r²SCAN+rVV10 run on Sr3BiAs in Pmmn finished: volume per atom = 35.9 A^3/atom
hybrid DFT (HSE06) run on Li2RaGeSe4 in I-42m, (001) biaxial strain, ε = -1.6% finished: volume per atom = 26.4 A^3/atom
DFT (r2SCAN) run on EuGa2Sb2O7 in R32 finished: volume per atom = 16.6 A^3/atom
DFT (r2SCAN) run on Mg2PN3 in Cmc2_1 finished: volume per atom = 10.7 A^3/atom [lab value: volume = 10.87 Å³/atom (diffraction)]